Computed values

With PBEsol+SOC, we obtain for Ca3AuIn3Ge2 in P-62m a dimensionless electron–phonon coupling (EPC) strength λ of 0.17, a relative contribution of the three lowest phonon branches to λ of 18 %, a superconducting critical temperature T_c of 0.00 K, an anisotropic superconducting transition temperature of 0.00 K, an electronic heat capacity coefficient renormalised by electron-phonon coupling of 4.7 mJ/(K² mol of formula units) and a D(E_F) including both spins of 0.19 per eV per atom.
Calculations on CuPtWO6 in Pc with DFT-r2SCAN yield a shear elastic modulus of 71.0 GPa, a modulus of elasticity of 191 GPa, a Poisson's ratio ν of 0.35, a density ρ of 9.13 g/cm³, a bulk modulus B of 205 GPa and an elastic anisotropy index Aᵁ of 1.6.
With DFT-r2SCAN, we obtain for Sc3FeC4 in Immm a one-dimensional rms displacement of Sc atoms at 298 K of 0.059 Å, a one-dimensional rms displacement of Fe atoms at 298 K of 0.058 Å and a one-dimensional rms displacement of C atoms at 298 K of 0.065 Å.
With DFT-r2SCAN, we obtain for Cu2AlSe2S in Cc a free-carrier plasma frequency of 2.48 eV, a root-mean-square Fermi velocity of 3.03 ×10⁵ m/s, a ρλ of 25.7 ×10⁻¹⁶ Ω m², a minimum plasma frequency of 2.20 eV, an ω_p,max of 2.93 eV and a product of resistivity and electron mean free path along the most favourable axis of 18.3 ×10⁻¹⁶ Ω m².
With DFT-HSE06, we obtain for Ag3AsSe4 in P-43m (remark: doubtful) a theoretical lowest direct band-gap energy E_dir of 0.674 eV.
With rVV10, we obtain for MnSn2 in I4/mcm an average volume per atom of 20 A^3/atom. Measurements on it find a volume of 20.13 Å³/atom (diffraction).
With HSE06+SOC, we obtain for holes in Ba2TeSe5 in Cm a S at carrier concentration 1e+18 cm⁻³ and T = 900 K of 613 uV/K, a S at carrier concentration 1e+19 cm⁻³ and T = 900 K of 471 uV/K, a S at carrier concentration 1e+20 cm⁻³ and T = 900 K of 279 uV/K and a S at carrier concentration 1e+21 cm⁻³ and T = 900 K of 113 uV/K.
With DFT-r2SCAN, we obtain for LaCmZr2O7 in Imma an electron effective mass along b of 0.74 mₑ, an electron effective mass along c of 0.82 mₑ and a conduction-band effective mass along a of 0.89 mₑ.
Calculations on electrons in AgIn2PSe2 in I-4m2 with r2SCAN+SOC (remark: The undoped crystal's own electrons and holes change the coefficient by 10 μV/K or more up to 10¹⁸ per cm³ at 600 K and up to 10¹⁸ at 900 K, and the second set's often at heavier doping and lower temperature too. Those values hang on the gap, and on giving electrons and holes the same relaxation time. r2SCAN usually makes a gap too narrow. HSE06 gives these bands a gap of 0.81 eV) yield a S at carrier concentration 1e+18 cm⁻³ and T = 600 K of -225 uV/K and a S at carrier concentration 1e+19 cm⁻³ and T = 600 K of -105 uV/K.
With r2SCAN+rVV10, we obtain for AuSe2O5 in C2/c an electron effective mass m* of 3.00 mₑ.
With DFT-r2SCAN, we obtain for ScHf4Ru5 in P4/mmm a N_3d(E_F) of Sc in states/(eV·Sc atom) of 0.22, a N_5d(E_F) of Hf in states/(eV·Hf atom) of 0.16 and a N_4d(E_F) of Ru in states/(eV·Ru atom) of 0.14.
Calculations on Na2Mo2O5(SeO3)2 in C2/c with DFT-r2SCAN yield a Mo-site V_zz of -6.91 ×10²¹ V/m², an electric field gradient asymmetry η at the molybdenum nucleus of 0.62, a modulus of the molybdenum nuclear quadrupole coupling e²Qq/h of 3.68 MHz, a highest nuclear quadrupole resonance frequency of molybdenum of 1.04 MHz, a Se-site V_zz of -36.4 ×10²¹ V/m² and an electric field gradient asymmetry η at the selenium nucleus of 0.16.
With DFT-HSE06, we obtain for Ag3SO4F in P-43m a lowest optical-branch frequency at the BZ center (negative for an imaginary mode) of 42.56 cm^-1.
With r2SCAN+SOC, we obtain for Ca3Zn2Ga in P4/mmm a formation energy from the elements of -0.3 eV per atom.
Calculations on Ag2PdCl6 in Pnnm with DFT-r2SCAN yield a m_e* (DOS) of 8.2 mₑ, a conduction-band effective DOS at 300 K of 5.9e+20 per cm³, a spacing of the two lowest CBs of 0.00 eV, an effective mass of holes of 2.7 mₑ, a m*_DOS,h of 7.9 mₑ and a valence band effective density of states N_v at 300 K of 5.6e+20 per cm³.
With DFT-HSE06, we obtain for MnPbTeO6 in P312 (remark: not the ground state) a theoretical largest E_g near the Fermi energy of 2.240 eV, a theoretical ε(lowest unoccupied) − ε(highest occupied) of 2.240 eV and a maximum local spin moment of 2.767 μ_B.
Calculations on SrFeCoGe2 in I-4m2 with DFT-r2SCAN yield a free-carrier plasma frequency of 2.12 eV, a root-mean-square Fermi velocity of 2.68 ×10⁵ m/s, a ρλ of 31.8 ×10⁻¹⁶ Ω m², a minimum plasma frequency of 1.80 eV, an ω_p,max of 2.65 eV and a product of resistivity and electron mean free path along the most favourable axis of 22.7 ×10⁻¹⁶ Ω m².
Calculations on CaFeIrP2 in I-4m2 with DFT-r2SCAN yield a bulk elastic modulus of 84 GPa.
Calculations on Na4IrO4 in I4/m with r2SCAN and HSE06 yield a wavenumber of the most intense infrared band of 580 cm^-1, a band strength A of the most intense IR absorption of 2266 km/mol, a ΣI_IR of 3806 km/mol and a highest polar longitudinal optical phonon frequency of 697 cm^-1.
With r2SCAN+rVV10 shifted to the HSE06 gap, we obtain for Sr4PBr5 in C2/m a refractive index n (λ → ∞) of 1.92, a clamped-ion dielectric permittivity ε(∞) of 3.67, a refractive index at a wavelength of 589 nm of 2.01, a Δn (long-wavelength limit) of 0.035, a refractive-index anisotropy at 589 nm of 0.064 and a ν_d of 11.
With r2SCAN+SOC, we obtain for electrons in Ag2GeTeO6 in R3 (remark: The undoped crystal's own electrons and holes change the coefficient by 10 μV/K or more up to 10¹⁸ per cm³ at 900 K, and the second set's often at heavier doping and lower temperature too. Those values hang on the gap, and on giving electrons and holes the same relaxation time. r2SCAN usually makes a gap too narrow. HSE06 gives these bands a gap of 1.97 eV) a S at carrier concentration 1e+18 cm⁻³ and T = 900 K of -361 uV/K, a S at carrier concentration 1e+19 cm⁻³ and T = 900 K of -277 uV/K and a S at carrier concentration 1e+20 cm⁻³ and T = 900 K of -113 uV/K.
With DFT-r2SCAN, we obtain for the (0001) surface plane of LuMn6AlGe5 in P-6m2 a surface energy σ of 1.4 J/m2.
With SOGGA11, we obtain for V3CuN in Pm-3m a mean density of states in a window of roughly ±0.2 eV centred on E_F of 1.146 states/eV per atom, a Voigt–Reuss–Hill shear modulus of 78.81 GPa, a Young's modulus E in the Hill approximation of 209.3 GPa, an elastic stiffness c11 of 323.9 GPa, an elastic stiffness c12 of 142.7 GPa and an elastic stiffness c44 of 71.79 GPa.
Calculations on LaPd2Au3 in P6/mmm with DFT-r2SCAN yield a N(E_F) of 0.24 per eV per atom.
Calculations on CaPd3PtB in P6/mmm with DFT-r2SCAN yield a Pd-site V_zz of -9.07 ×10²¹ V/m², an electric field gradient asymmetry η at the palladium nucleus of 0.64, a modulus of the palladium nuclear quadrupole coupling e²Qq/h of 145 MHz, a highest nuclear quadrupole resonance frequency of palladium of 40.7 MHz, a B-site V_zz of -0.56 ×10²¹ V/m² and an electric field gradient asymmetry η at the boron nucleus of 0.00.
Calculations on La2Pt2Au in P4/mbm with DFT-r2SCAN yield an Im ε_inter at ħω = 0.5 eV of 58, an Im ε_inter at ħω = 0.75 eV of 38, an Im ε_inter at ħω = 1 eV of 44, an Im ε_inter at ħω = 1.25 eV of 24, an Im ε_inter at ħω = 1.5 eV of 15 and an Im ε_inter at ħω = 2 eV of 12.
Calculations on Cs2SrCaBi2 in P-4m2 with r2SCAN+rVV10 yield a modulus of the strontium nuclear quadrupole coupling e²Qq/h of 23.1 MHz, a highest nuclear quadrupole resonance frequency of strontium of 3.85 MHz, a Ca-site V_zz of 1.54 ×10²¹ V/m², an electric field gradient asymmetry η at the calcium nucleus of 0.00, a modulus of the calcium nuclear quadrupole coupling e²Qq/h of 1.52 MHz and a highest nuclear quadrupole resonance frequency of calcium of 0.326 MHz.
Calculations on Sc2ZrAu2 in P4/mbm with DFT-r2SCAN yield a reflectance (λ = 450 nm) of 40 %, a reflectance (λ = 550 nm) of 58 %, a reflectance (λ = 633 nm) of 60 % and a reflectance (λ = 650 nm) of 60 %.
With DFT-r2SCAN, we obtain for Mg5OSe4 in I-4m2 a formation energy from the elements of -1.7 eV per atom.
Calculations on Ca2Ni2O5 in Pbam with r2SCAN+U yield a modulus of the nickel nuclear quadrupole coupling e²Qq/h of 10.1 MHz and a highest nuclear quadrupole resonance frequency of nickel of 5.03 MHz.
With r2SCAN+rVV10 with HSE06 band edges, we obtain for Se replacing Cl (Se_Cl) in LiNb6Cl19 in Pmma (crystallographic position 4j, x/a = 0.15, y/b = 0.5, z/c = 0.93) a zero-phonon line (ZPL) for hole capture at q = -1 of 1.13 eV, a structural relaxation energy after a defect of charge -1 captures a hole of 0.26 eV, a mean energy of the phonons coupled to hole capture by a centre of charge -1 of 35 meV, a S (Huang–Rhys, lower bound) for h⁺ capture at q = -1 of 7.5, a classical barrier height E_b for nonradiative h⁺ capture at q = -1 of 0.73 eV and a peak emission energy E_em for hole capture at charge -1 (if radiative) of 0.87 eV.
Calculations on SrCu2Sn2 in C2/m with DFT-r2SCAN yield a dimensionless electron–phonon coupling (EPC) strength λ of 0.40, a relative contribution of the three lowest phonon branches to λ of 42 %, a superconducting critical temperature T_c of 0.18 K, an anisotropic superconducting transition temperature of 0.22 K, a McMillan T_c of 0.21 K and a Tc (Allen-Dynes) of 0.21 K.